DFT results

When Cs3TeO4F (I4/mcm, No. 140) is calculated with r²SCAN, the bulk modulus B0 is 24 GPa.
When the point defect V_O in non-crystalline niobium-oxygen (28.6 at.% Nb and 71.4 at.% O) (arithmetic mean over sites) is calculated with HSE (remark: this method failed its lab check; a learned potential made the glass; only 1 of 6 sites gave a value), the effective Hubbard correlation energy U of the defect in the -1 charge state is -0.07 eV.
When WCo4Al3 (I4/mmm, No. 139) is calculated with PBEsol+SOC, the net magnetization is 0.36 μB/atom.
We ran r²SCAN on La6Rh3Te (P21/m, No. 11) and found that its Vzz(Te) is 5.20 ×10²¹ V/m² and its EFG asymmetry parameter η at the Te site is 0.62.
When Sc3Mg2Ru (Cmmm, No. 65) is calculated with r²SCAN, the DOS(EF) is 0.38 per eV per atom.
We ran PET-OMat-S (machine-learned potential) on Ir5Cd (P4/mmm, No. 123) (constrained to the Pt5Cd lattice) and found that its lowest optical phonon frequency at Γ (imaginary shown as negative) is 57.25 1/cm.
We ran r²SCAN on Zn2CrN3 (Cmc21, No. 36) and found that its vibrational free energy at 50 K is 68 meV/atom, its vibrational free energy at 100 K is 67 meV/atom, its vibrational free energy at 200 K is 58 meV/atom, its vibrational free energy at 298 K is 42 meV/atom, its vibrational free energy at 600 K is -44 meV/atom and its vibrational free energy at 1000 K is -212 meV/atom.
We ran r²SCAN on Pd4Au2Al (P1, No. 1) and found that its Bader volume averaged over Pd sites is 16.6 Å³, its Bader volume averaged over Au sites is 17.8 Å³ and its Bader volume averaged over Al sites is 6.4 Å³.
When HfZrRuPtSb2 (Pmm2, No. 25) is calculated with r²SCAN, the E_form is -0.98 eV atom⁻¹.
We ran rMS-RPBEl on HfIr3 (Pm-3m, No. 221) and found that its volume per atom is 15.1 Å³/atom. As measured, it has a volume of 15.23 Å³/atom (diffraction).
We ran r²SCAN with HSE06 band edges on Te on S's site in CuAlTeS (Cc) (in the growth that favours it most) and found that its defect formation energy E^f for a mid-gap Fermi level is 0.14 eV.
We ran optB88-vdW on SrAgAsO4 (Cmcm, No. 63) and found that its lowest optical phonon frequency at Γ (imaginary shown as negative) is -39.32 1/cm.
We ran r²SCAN+rVV10 with HSE06 band edges on S vacancy in Ag2CdSnSeS3 (Cm) (site 4b at 0.37 0.26 0.24, in the growth that favours it most) (remark: further charges may be stable) and found that its defect formation energy ΔHD,q (q = +2, EF = EV) is 1.19 eV, its defect formation energy ΔHD,q (q = +1, EF = EV) is 1.81 eV and its defect formation energy ΔHD,q (q = 0, EF = EV) is 1.62 eV.
When YSc6Zr (P-6m2, No. 187) is calculated with r²SCAN, the modulus of elasticity in shear is 32.9 GPa, the Young's modulus (Y) is 82.9 GPa, the lateral contraction ratio ν is 0.26, the volumetric mass density is 3.65 g/cm3, the bulk modulus under hydrostatic loading is 57.5 GPa and the AU is 0.05.
We ran MN15 on LaSc3N4 (P-43m, No. 215) and found that its calculated lowest direct bandgap is 4.578 eV.
When SrSi3 (I4/mmm, No. 139) is calculated with r²SCAN, the modulus of elasticity in shear is 47 GPa and the Young's modulus (Y) is 111 GPa.
When ScMn3Ge2 (P63/mmc, No. 194) is calculated with r²SCAN, the magnitude of CQ(Ge) is 32.1 MHz and the frequency of the uppermost Ge NQR line is 5.35 MHz.
We ran r²SCAN+rVV10 on non-crystalline Al0.43Si0.34Y0.23Ox (remark: a learned potential made the glass) and found that its k_min(300 K) in the Cahill-Pohl model is 1.2 W/m·K, its high-temperature minimum thermal conductivity (Cahill model) is 1.4 W/m·K, its longitudinal sound velocity vl is 6.37 km/s and its transverse elastic wave velocity is 3.47 km/s.
We ran r²SCAN+rVV10 on Au(111) on Al2O3(0001) (corundum structure) (remark: this method failed a lab check: a work of adhesion's change between two substrates) and found that its interface separation energy is 0.96 J m-2, its work of adhesion (limited to the metal's work of cohesion) is 0.96 J m-2 and its angle of contact is 103 °. Measurements on Au on Al2O3 find a work of adhesion of 0.53 J/m² (polycrystal, solid metal, sintered at 1000 C in air).
When Rb6O2Se (C2/m, No. 12) is calculated with HSE, the calculated minimum direct energy gap is 1.48 eV and the bandgap calculated with spin–orbit coupling (SOC) is 1.44 eV.
When non-crystalline Hf0.58La0.28Si0.08Ba0.06Ox is calculated with r²SCAN+rVV10 (remark: a learned potential made the glass), the harmonic specific heat at 500 K is 0.345 J/g·K and the harmonic specific heat at 600 K is 0.356 J/g·K.
When Au8Sn3Bi3 (C2/m, No. 12) is calculated with r²SCAN, the shortest Au–Sn bond length is 2.76 Å, the shortest Au–Au bond length is 2.83 Å and the shortest Au–Bi bond length is 2.88 Å.
We ran rVV10 on Ti2SnS5Se (P3m1, No. 156) and found that its calculated band gap Eg is 0.00 eV.
When holes in Ba2AgCuS2F2 (P-4m2) is calculated with r²SCAN+SOC, the Seebeck coefficient S at T = 600 K and doping concentration 1e+18 cm⁻³ is 710 μV/K, the Seebeck coefficient S at T = 600 K and doping concentration 1e+19 cm⁻³ is 511 μV/K, the Seebeck coefficient S at T = 600 K and doping concentration 1e+20 cm⁻³ is 313 μV/K and the Seebeck coefficient S at T = 600 K and doping concentration 1e+21 cm⁻³ is 119 μV/K.
We ran r²SCAN on PdCu2 (C2/m, No. 12) and found that its shortest Pd–Cu bond length is 2.55 Å and its shortest Cu–Cu bond length is 2.56 Å.
When Pn-3m SiC2N4(110) on P63/mmc TlInS2(0001) is calculated with r²SCAN+rVV10, the work of separation per unit area is 0.19 J m-2, the minimum interfacial distance is 2.41 Å and the interface dipole barrier is 1.37 eV.
We ran r²SCAN+SOC on valence-band holes in Ba3Sn2 (P43212, No. 96) (remark: The undoped crystal's own electrons and holes change the coefficient by 10 μV/K or more up to 10¹⁹ per cm³ at 600 K and up to 10²⁰ at 900 K, and the second set's often at heavier doping and lower temperature too. Those values, of which some even have their sign reversed, hang on the gap, and on giving electrons and holes the same relaxation time. r2SCAN usually makes a gap too narrow. HSE06 gives these bands a gap of 0.71 eV) and found that its Seebeck coefficient S at T = 900 K and doping concentration 1e+18 cm⁻³ is -97 μV/K, its Seebeck coefficient S at T = 900 K and doping concentration 1e+20 cm⁻³ is 293 μV/K and its Seebeck coefficient S at T = 900 K and doping concentration 1e+21 cm⁻³ is 163 μV/K.
We ran r²SCAN on filled skutterudite EuFe4Sb12 and found that its highest phonon frequency ω_max is 263 1/cm, its average phonon frequency ⟨ω⟩ is 145 1/cm, its Debye temperature ΘD based on the mean phonon frequency ⟨ω⟩ is 278 K, its maximum phonon gap width Δω_max is 68 1/cm, its energy of zero-point lattice vibrations is 26.9 meV/atom and its specific heat cv at 298 K is 0.220 J/g·K.
When GdCoGa2 (Cmmm, No. 65) is calculated with r²SCAN, the C44 is 41.3 GPa, the C55 is 42.5 GPa and the C66 is 60.9 GPa.
We ran r²SCAN on manganese monosulfide (P42/mnm, No. 136) (P = 10 GPa) (remark: doubtful: the gap is so narrow that the bands may be inverted) and found that its electron effective mass m* is 0.69 m_e.
When BiAsSe3 (R3m, No. 160) is calculated with r²SCAN+D3(BJ), the hole effective mass (harmonic mean over directions) is 0.722 m_e.
We ran r²SCAN+U+rVV10 on KAgCo2Cl6 (C2/c, No. 15) and found that its volume per atom is 24.9 Å³/atom.